{"formula": "RuGe2", "sg": "C2/m", "case": "+0.5% uniaxial strain along [100]", "xc": "HSE06", "ΔE vs. the undeformed cell [meV atom⁻¹]": 0.390, "stress along the uniaxial loading direction (positive for tension) [GPa]": 1.653}
{"formula": "KTaS2", "sg": "P63/mmc", "case": "(0001) surface", "xc": "r2SCAN", "E_surf [J/m^2]": 0.48}
{"formula": "chalcopyrite CdSiP2", "xc": "r2SCAN", "Fröhlich coupling constant α for electrons": 0.243, "electron polaron stabilization energy [meV]": 10, "electron effective mass including polaronic renormalisation [mₑ]": 0.36, "hole Fröhlich coupling constant": 0.244, "polaron binding energy for holes [meV]": 10, "effective mass of the hole polaron [mₑ]": 0.34}
{"formula": "ScHf2N2", "sg": "Immm", "xc": "r2SCAN", "elastic shear modulus [GPa]": 113, "Young's modulus [GPa]": 280}
{"formula": "Cu3AuGaAl3O8", "sg": "R-3m", "xc": "r2SCAN", "volume [A^3/atom]": 10.4}
{"formula": "α-quartz SiO2", "sg": "P3_221", "case": "sulfur on the oxygen site neighboring a vacancy on the silicon sublattice", "xc": "r2SCAN", "remark": "S_O–v_Si(-4) may not be converged", "charge-state transition level (2−/4−) referenced to the VBM [eV]": 5.94}
{"formula": "CaNiAs2", "sg": "I-4m2", "xc": "r2SCAN", "unscreened intraband plasma energy [eV]": 4.94, "minimum unscreened ħω_p over polarizations [eV]": 4.54, "energy of the lowest-lying plasmon [eV]": 15.56, "fraction of incident sunlight absorbed by an opaque specimen [%]": 48, "visible transmittance T_vis at a film thickness of 10 nm [%]": 34, "energy width ΔE of the hyperbolic window [eV]": 0.00}
{"formula": "I-43d Cu15Si4(100) on I41/amd Mg2NF(001)", "xc": "r²SCAN+rVV10", "remark": "this method failed a lab check: work of separation", "W_sep [J/m^2]": 1.58}
{"formula": "LiAg3Ru2O6", "sg": "C2/m", "case": "at 300 K", "xc": "r2SCAN", "lattice contribution to the thermal conductivity [W m⁻¹ K⁻¹]": 9.0, "isotopically pure κ_ph [W m⁻¹ K⁻¹]": 9.1, "phonon thermal conductivity for a grain size of 100 nm [W m⁻¹ K⁻¹]": 5.7, "lattice component of thermal diffusivity [mm²/s]": 3.3, "heat capacity at constant volume (C_v) [MJ/(m³ K)]": 2.71, "heat-capacity-weighted anharmonic linewidth (% of frequency)": 2.1}
{"formula": "Ba3BiO6", "sg": "P2_1/c", "xc": "r2SCAN", "magnetic moment [μB/atom]": 0.10}
{"formula": "Zr3AlN (010) surface", "sg": "Cmcm", "case": "outermost layer a half-occupied layer of Al, subsurface 2 Zr", "xc": "r2SCAN", "E_vac − E_F [eV]": 4.73}
{"formula": "HfZrO4", "sg": "Cmmm", "case": "In on Zr's site", "xc": "DD-RSH-CAM", "remark": "further charges may be stable", "ZPL of the conduction-band-to-defect transition (initial charge state 0) [eV]": 5.04, "d_FC (electron capture, initial charge state 0) [eV]": 1.59, "⟨ħω⟩ (e⁻ capture, initial q = 0) [meV]": 47, "lower bound on the Huang–Rhys factor S for electron capture in charge state 0": 33.7, "classical barrier for electron capture by multiphonon emission at a center of charge 0 [eV]": 1.87, "luminescence band maximum for radiative capture of an electron by the defect with charge 0 [eV]": 3.45}
{"formula": "Be2Mg2Se3Te", "sg": "R3m", "xc": "PET-MAD-S 1.6 (machine-learned potential)", "elastic modulus C44 [GPa]": 15.99, "Poisson's ratio (Voigt–Reuss–Hill average)": 0.300}
{"formula": "Ga2STe2", "sg": "Imm2", "case": "-1.5% biaxial strain in the (100) plane", "xc": "PBEsol", "volume [A^3/atom]": 27.2}
{"formula": "Ti2Ru3Ge", "sg": "Cmmm", "xc": "r2SCAN", "intensity reflection coefficient at 450 nm [%]": 59, "intensity reflection coefficient at 550 nm [%]": 56, "intensity reflection coefficient at 633 nm [%]": 55, "intensity reflection coefficient at 650 nm [%]": 56}
{"formula": "HfTe2", "sg": "P6_3mc", "case": "+1.6% biaxial strain in the (0001) plane, other dimensions held", "xc": "r²SCAN+D3(BJ)", "ΔE vs. the undeformed cell [meV atom⁻¹]": 4.236, "average in-plane stress (tensile positive) [GPa]": 1.440}
{"formula": "Ca3TeSe2", "sg": "P-3m1", "xc": "r²SCAN+rVV10", "m*_DOS (electrons) [mₑ]": 1.0, "300 K effective density of conduction-band states N_C [cm^-3]": 2.5e+19, "energy separation to the next conduction band [eV]": 1.51, "hole effective mass m_h* [mₑ]": 0.74, "effective hole mass for density of states calculations [mₑ]": 1.2, "valence band effective density of states N_v at 300 K [cm^-3]": 3.4e+19}
{"formula": "Sr2YCu2CoO7", "sg": "Fmmm", "xc": "r²SCAN+U", "volume [A^3/atom]": 12.9, "expt.": "Sr2YCu2CoO7 (Ima2): volume = 12.93 Å³/atom (diffraction)"}
{"formula": "Pb2CdSe3", "sg": "P-3m1", "case": "neutral vacancy on the selenium sublattice (next to 6 Pb), 24-atom cell, from the pure elements", "xc": "HSE06", "ΔE_f [eV]": 2.36}
{"formula": "SbSe2", "sg": "C2/m", "xc": "r²SCAN+rVV10", "high-frequency edge of the phonon DOS [cm^-1]": 261, "average phonon frequency [cm^-1]": 122, "Debye temperature θ_D from the average phonon frequency [K]": 234, "largest phonon band gap [cm^-1]": 24, "ZPE [meV atom⁻¹]": 22.7, "specific heat at constant volume at 298 K [kJ/(kg K)]": 0.258}
{"formula": "CdSe (10-10) with an Os overlayer", "xc": "r²SCAN with HSE06 band edges", "remark": "this method failed a lab check: a barrier's change between two contacts on one III–V crystal; this method failed a lab check: a barrier's change between two nitrides or other such compounds on Si or Ge", "Schottky barrier Φ_n [eV]": -0.45, "Schottky barrier Φ_p [eV]": 1.87}
{"formula": "Co2Ni5Pd5", "sg": "C2/m", "xc": "r2SCAN", "d ln μ/d ln V of the magnetic moment μ": 0.46, "bulk modulus under hydrostatic loading [GPa]": 190}
{"formula": "film of SrPd2 (110) [Fd-3m] on AlGaAs2 (112) [P-4m2] [zincblende (110)]", "xc": "r²SCAN+rVV10", "remark": "this method failed a lab check: work of separation", "W_sep [J/m^2]": 1.77}
{"formula": "amorphous Si36Ge8Se56", "xc": "r²SCAN+rVV10", "remark": "a learned potential made the glass", "harmonic phonon specific heat at 500 K [kJ/(kg K)]": 0.396, "harmonic phonon specific heat at 600 K [kJ/(kg K)]": 0.402}
{"formula": "C12H26Cl4N2O2Pt", "sg": "P-1", "xc": "r²SCAN+rVV10", "energy separation ΔE to the next valence band [eV]": 0.11}
{"formula": "PuOBr", "sg": "P4/nmm", "xc": "r2SCAN", "energy above the convex hull [meV atom⁻¹]": 0.0, "cohesion energy [eV/atom]": 5.39, "volumetric mass density [g/cc]": 8.57, "formation energy with SOC [eV/atom]": -2.892, "expt.": "density = 9.07 g/cm³ (tetragonal, PbFCl type), formation enthalpy = -870.1 kJ/mol, or -3.006 eV/atom (298.15 K, NEA critical review)"}
{"formula": "Be2C (111) [Fm-3m]/RbLaSe2 (0001) [R-3m] heterostructure", "xc": "r²SCAN+rVV10 with HSE06 band edges", "VBM of Be2C relative to RbLaSe2 [eV]": -0.63, "CBM of Be2C relative to RbLaSe2 [eV]": -1.59}
{"formula": "Cs6AuI2Br3", "sg": "C2/m", "xc": "HSE06", "theoretical band gap [eV]": 3.96}
{"formula": "Cu2GeO3", "sg": "Imm2", "xc": "r²SCAN + spin-orbit coupling", "remark": "The undoped crystal's own electrons and holes change the coefficient by 10 μV/K or more up to 10²⁰ per cm³ at 300 K, up to 10²¹ at 600 K and up to 10²¹ at 900 K, and the second set's often at heavier doping and lower temperature too. Those values, of which some even have their sign reversed, hang on the gap, and on giving electrons and holes the same relaxation time. r2SCAN can close a real gap. HSE06 gives these bands a gap of 1.30 eV", "σ_c/τ (undoped, 300 K) [×10¹⁸ per Ω m s]": 0.86, "σ_c/τ (undoped, 600 K) [×10¹⁸ per Ω m s]": 2.6, "σ_c/τ (undoped, 900 K) [×10¹⁸ per Ω m s]": 5.4}
{"formula": "CaLaZn3", "sg": "Cmcm", "xc": "r2SCAN", "remark": "metallic, and in good metals electrons carry most of the heat", "B/G": 2.57, "speed of longitudinal sound waves [km/s]": 3.51, "speed of sound (transverse waves) [km/s]": 1.78, "Debye sound velocity v_D [km/s]": 1.99, "Debye temperature (Θ_D) [K]": 205, "minimum lattice contribution to the thermal conductivity [W m⁻¹ K⁻¹]": 0.47}
{"formula": "AgCuCdSiSe4", "sg": "I-4", "xc": "SevenNet-0 (machine-learned potential)", "enthalpy of formation [eV/atom]": -0.38}
{"formula": "Ag2HgSnTeS3", "sg": "Cm", "case": "(010) surface", "xc": "r²SCAN+rVV10", "E_surf [J/m^2]": 0.46}